Calculated properties

intermetallic CaZnBi in C2/m by r²SCAN+rVV10 -> mean atoms-in-molecules (AIM) charge on Ca 1.38 e, mean atoms-in-molecules (AIM) charge on Zn -0.15 e, mean atoms-in-molecules (AIM) charge on Bi -1.23 e
Be (0001)–LaOCl (001) interface by r²SCAN+rVV10 with HSE06 band edges -> n-type SBH 2.74 eV
barium erbium copper sulfide (BaErCuS3) in Cmcm by DFT (r2SCAN) -> wavenumber of the highest-lying longitudinal polar phonon 315 cm⁻¹
intermetallic Cu3Al in P63/mmc by DFT (r2SCAN) (remark: without LO-TO splitting) -> ω_max(Γ) 315 cm⁻¹
TlHg5Cl11 in C2/m by r²SCAN+rVV10 -> K_0 19 GPa
YAlS3 in Pnma by DFT (r2SCAN) -> Fröhlich electron-phonon coupling parameter for holes 1.57, polaronic binding energy of a hole 71 meV, hole polaron effective mass 1.1 mₑ, average LO phonon energy 44 meV
intermetallic LiSrCu in C2/m by DFT (r2SCAN) -> volume 26.9 A^3/atom
AsIn3P2 in P-3m1, +1% uniaxial strain along [0001], other dimensions held by DFT (PBEsol) -> c-axis resistivity–mean free path product 10.71 10⁻¹⁶ Ω m², energy relative to the unstrained structure 0.788 meV atom⁻¹, stress along the uniaxial loading direction (positive for tension) 1.106 GPa
intermetallic LaAgInGa2 in I-4m2 by DFT (r2SCAN) -> distance between nearest gallium atoms 2.45 Å, minimum Ag–Ga interatomic distance 2.72 Å, minimum In–Ga interatomic distance 2.72 Å, minimum La–Ga interatomic distance 3.35 Å
C9H14N2O4Pt in P-1 by r²SCAN+rVV10 -> E_hull 160 meV atom⁻¹, cohesive energy 4.68 eV atom⁻¹, ρ 2.73 g/cm^3, formation energy with SOC -0.366 eV atom⁻¹
intermetallic BaAgGa3 in I4mm, +2.4% biaxial strain in the (001) plane, other dimensions held by MACE-MPA-0 (machine-learned potential) -> energy relative to the unstrained structure 7.180 meV atom⁻¹, average in-plane normal stress (+ tensile, − compressive) 1.910 GPa
VO2 (vanadium(IV) oxide) in I4/m, (110) facet, terminated by O over V by r²SCAN+U -> local magnetic moment of the topmost V atoms 0.78 μB
intermetallic Y2Mg5 in Ibam by DFT (r2SCAN) -> yttrium 4d density of states at the Fermi energy per eV per yttrium atom 1.80
double perovskite barium manganese tungstate by r²SCAN+U -> largest magnetic moment from the spin density integrated over an atomic sphere 4.24 μB; vs expt.: ordered moment = 4.5 μB (cubic double perovskite, for Mn, 2 K, neutron powder diffraction)
As2Ga3N in P3m1 by PBEsol+SOC -> average DOS within approximately ±0.2 eV of the Fermi level 0.093 states/eV per atom
hafnium cobalt arsenide (Hf6CoAs2) in P-62m by DFT (r2SCAN) -> R at λ = 450 nm 47 %, R at λ = 550 nm 48 %, R at λ = 633 nm 57 %, R at λ = 650 nm 58 %